According to r2SCAN shifted to the HSE06 gap, Ca(O2)Br (C2/m) has a refractive index n (λ → ∞) of 2.03, a high-frequency dielectric constant of 4.10, a birefringence in the long-wavelength limit of 0.679, a 589 nm birefringence of 0.112, a direct-transition absorption onset at α = 1 × 10⁴ cm⁻¹ of 1.97 eV and a theoretical excess of the optical onset over the energy gap of 0.06 eV.
At the PBEsol+DMFT level, V5S2Se4Te4 (P3m1) shows a long-time d-shell moment in the paramagnet (maximum over sites) of 0.882 μB, a largest instantaneous d-electron local moment of 2.056 μB and a ratio of the quasiparticle effective mass to the band mass of 1.767.
According to r2SCAN + spin-orbit coupling, Os7Lu4Ge6 (Im-3m) has a spin magnetization μ₀M of 0.07 T.
According to r2SCAN, TiGaN2 (P3m1) has a largest atom-resolved magnetic moment of 0.60 μB, a saturation magnetization of 0.27 T, a magnitude of the spin polarisation P at the Fermi energy of 95 % and an energy change from FM to the most stable non-FM ordering of 12 meV per magnetic atom.
According to r2SCAN+rVV10, RuLiCl6 (C2/m) has a Li-site V_zz of 0.14 ×10²¹ V/m², an EFG asymmetry parameter η at the Li site of 0.12, a modulus of the lithium nuclear quadrupole coupling e²Qq/h of 0.135 MHz, a maximum lithium nuclear quadrupole resonance (NQR) frequency of 0.068 MHz, a Ru-site V_zz of -2.68 ×10²¹ V/m² and an EFG asymmetry parameter η at the Ru site of 0.41.
At the r2SCAN level, Ga6VTi5 (Immm) shows a density of electronic states g(E) within roughly 0.4 eV on either side of the Fermi level of 0.605 states/eV per atom.
According to LC-ωPBE, full-Heusler TiFe2Si (remark: doubtful: differences from other cells or methods may come from unequal k-meshes, smearings or other settings) has a theoretical energy gap of 6.7 eV. Experimentally, TiFe2Si (full Heusler L2_1, Fm-3m) has a band gap of 0.4 eV (film, 300 K, optical absorption).
According to r2SCAN+rVV10, Sb35Se65 glass (remark: a learned potential made the glass) has a density of 5.133 g/cm³ and a formation energy of -0.145 eV/atom.
At the r2SCAN level, CdMg2S3 (Fdd2) (at 300 K) shows a median mean free path (MFP) of heat-conducting phonons of 200 nm, a median group speed of heat-conducting phonon modes of 2.5 km s⁻¹ and a median relaxation time of heat-carrying phonons of 77 ps.
According to r2SCAN+rVV10, LaBi (100) (Fm-3m) on NbB2 (0001) (P6/mmm), fit 3 has an interfacial work of separation of 2.26 J/m², a smallest cross-interface atomic separation of 2.91 angstrom and a contact potential of -0.861 eV.
At the r2SCAN+rVV10 level, ZrCuAgTe3(1 0 0) surface (C2/m) (outermost layer Cu, subsurface Te) shows a surface energy of 0.4 J/m².
At the r2SCAN level, Cu4FeSc5 (P4/mmm) shows a wavelength at the reflectance minimum of 460 nm and a R_min at the reflectivity dip of 33 %.
At the r2SCAN level, Mg2Rh2Ge (Immm) shows a bulk modulus B of 107 GPa.
According to mBEEF, α-VSr2O4 (+0.75% biaxial strain in the (001) plane) has a theoretical energy gap of 0.0 eV. When VSr2O4 (I4/mmm) is measured, the band gap is 0.2 eV (film, optical conductivity).
According to r2SCAN, CuCaP2O7 (P2_1/c) has an upper limit of the phonon spectrum of 1212 cm^-1, a highest zone-centre LO frequency of 1212 cm^-1, a DOS-weighted average phonon frequency ω_av of 484 cm^-1, a Debye temperature from the first moment of the phonon density of states of 929 K, a largest gap in the phonon spectrum of 156 cm^-1 and an E_ZPE of 90.1 meV/atom.
According to r2SCAN, UB12H12 (P31c) has a modulus of elasticity in shear of 18.6 GPa, a Young's modulus of 45.3 GPa, a Poisson ratio (ν) of 0.22, a density of 2.73 g/cm³, a bulk modulus of 27.0 GPa and an elastic anisotropy (universal index) of 0.20.
At the r2SCAN+U+rVV10 level, dittmarite-type NH4CoPO4·H2O shows a N-site V_zz of 0.99 ×10²¹ V/m², an EFG asymmetry parameter η at the N site of 0.87, a modulus of the nitrogen nuclear quadrupole coupling e²Qq/h of 0.489 MHz, a maximum nitrogen nuclear quadrupole resonance (NQR) frequency of 0.473 MHz, a Co-site V_zz of 10.1 ×10²¹ V/m² and an EFG asymmetry parameter η at the Co site of 0.38.
According to r2SCAN+rVV10, Sr4SbPO (I4mm) has a bulk modulus B of 48 GPa.
At the r2SCAN level, D023-Ga3Zr shows an upper limit of the phonon spectrum of 255 cm^-1, a DOS-weighted average phonon frequency ω_av of 153 cm^-1, a Debye temperature from the first moment of the phonon density of states of 293 K, a largest gap in the phonon spectrum of 0 cm^-1, an E_ZPE of 28.4 meV/atom and a c_V(298 K) of 0.316 J/(g K).
At the SevenNet-l3i5 (machine-learned potential) level, MnTi4 (I4/m) shows an atomic volume of 16 Å³ per atom.
According to r2SCAN, Al4Ag (I4/m) has an average QTAIM atomic volume of Ag of 21.4 Å³ and an average QTAIM atomic volume of Al of 15.1 Å³.
At the r2SCAN level, Ni3Hf3As4 (I-43d) (at 600 K) shows a cubic anharmonicity of the forces at classical thermal amplitudes as a percentage of the harmonic term of 22, a Γ_4ph as a percentage of Γ_total for heat-carrying phonons of 9 and a coherence contribution to lattice thermal conductivity in percent of 15.
At the r2SCAN+rVV10 with HSE06 band edges level, RbSmS2 (0001) (R-3m) grown on MgTe2O5 (010) (Pbcn) (remark: 4f levels left out) shows a ΔE_v (film relative to the substrate) of 2.69 eV and a ΔE_c (film relative to the substrate) of 2.50 eV.
According to PBEsol, PbCsH (P2_1/m) has an atomic volume of 34 Å³ per atom.